According to r2SCAN, Co3NiN in Pm-3m, no. 221 (remark: metallic, and in good metals electrons carry most of the heat) has a bulk over shear modulus of 1.99, a longitudinal sound speed of 6.59 km/s, a transverse sound speed of 3.62 km/s, a mean sound speed of 4.03 km/s, a Debye temperature of 554 K and a minimum lattice thermal conductivity of 1.6 W/(m K).
At the PBE+D3 level, manganese tetraboride in P21/c, no. 14 shows a bulk modulus of 288 GPa. Measurements on it find a bulk modulus of 254 GPa (monoclinic, Peierls-distorted, synchrotron powder X-ray diffraction in diamond anvil cell).
According to r2SCAN, Nb3MoCo2 in Fmm2, no. 42 has a states at the Fermi level of 0.80 per eV per atom.
At the r2SCAN level, lanthanum manganese oxide in C2/c, no. 15 shows a Curie temperature of 535 K, a mean field temperature of 731 K and a Curie Weiss temperature of 731 K. As measured, LaMnO3 (Pnma) has a Curie-Weiss temperature of 40 K. As measured, LaMnO3 (phase not stated) has a Curie temperature of 170 K (nonstoichiometric, 20% Mn4+, neutron diffraction).
According to r2SCAN, hafnium metal in Cmcm, no. 63 has a mean Bader charge (Hf) of 0.00 e.
According to r2SCAN, Zr4IrPd in P4/mcc, no. 124 has a mean Bader basin volume (Zr) of 18.3 Å³, a mean Bader basin volume (Ir) of 25.0 Å³ and a mean Bader basin volume (Pd) of 23.3 Å³.
According to r2SCAN, Ta2FeCo9 in P4/mmm has a mean Bader basin volume (Ta) of 12.4 Å³, a mean Bader basin volume (Fe) of 10.5 Å³ and a mean Bader basin volume (Co) of 11.6 Å³.
According to r2SCAN, PtCu6 in R-3, no. 148 (lattice parameters set to NiCu6 values) has a mean distance to the nearest neighbour of 2.470 Å and a mean distance from the Pt site to its 12 nearest neighbours of 2.535 Å.